First-principles data

## InGaN2 (space group P-4m2)
GW (G0W0@PBE) results
computed smallest direct gap: 0.896 eV
lab value: In0.5Ga0.5N (alloy, wurtzite, P63mc): band gap 1.75 eV (film, 295 K, optical absorption)

## CdIn₄P₄Se (space group R3m, rhombohedral)
HSEsol results
net magnetic moment: 0.00 μB per atom

## FeRe3O12 (space group I4132)
r2SCAN+U results
formation energy: -1.75 eV per atom

## CaNH (space group R3m)
HSE06 hybrid DFT results
computed least direct gap: 3.99 eV

## alpha-quartz SiO2 (space group P3121), +1.5% biaxial strain in the (0001) plane
Vashishta (force field) results
volume: 12.8 Å³ per atom
lab value: unstrained SiO2 (P3121): volume 12.58 Å³/atom (diffraction)

## LiLuF4 (space group I41/a)
r2SCAN+rVV10 results
net magnetic moment: 0.00 μB per atom

## Na2O (space group Fm-3m)
GW (G0W0@PBE) results
computed band gap: 3.70 eV

## CaNiGeH (space group P4/nmm)
DFT (PBEsol) results
volume: 14.7 Å³ per atom
lab value: volume 15.52 Å³/atom (diffraction)

## Ga3PSb2 (space group P3m1)
r2SCAN meta-GGA results
density of states within about 0.2 eV of the Fermi level: 0.027 states/eV per atom

## ordered In₀.₇₅Ga₀.₂₅N (space group I4̄2m, tetragonal)
r2SCAN meta-GGA results
volume: 14.4 Å³ per atom

## Mg₂ZnCd₃O₆ (space group Cm, monoclinic)
SevenNet-l3i5 (machine-learned potential) results
transverse speed of sound in a polycrystal: 2.323 km/s
elastic Debye temperature: 319.2 K

## 3C-SiC (space group F4̄3m, cubic), P = 6 GPa
GFN1-xTB (tight binding) results
hole mass (harmonic mean over directions): 0.728 m_e
lab value: SiC (3C, F-43m) at ambient pressure: hole mass 0.45 m_e